Simulation summary

[r2SCANh] Nb12O29 (C2/m): volume = 14 Å³/atom; vs experiment: volume 13.96 Å³/atom (diffraction)
[r²SCAN] orthorhombic Sr2CuAg4Al5 (Amm2): states at the Fermi level = 0.30 per eV per atom
[HSE06 with r2SCAN's spin-orbit shift] 2D heterostructure CH/InSe: theoretical lower sheet's gap = 2.39 eV, theoretical upper sheet's gap = 4.32 eV
[r²SCAN] rhombohedral Li2BaZn2Si2 (R-3m): states at the Fermi level per eV per atom of its element (Ba 5d) = 0.68, states at the Fermi level per eV per atom of its element (Zn 3d) = 0.012, states at the Fermi level per eV per atom of its element (Si 3p) = 0.31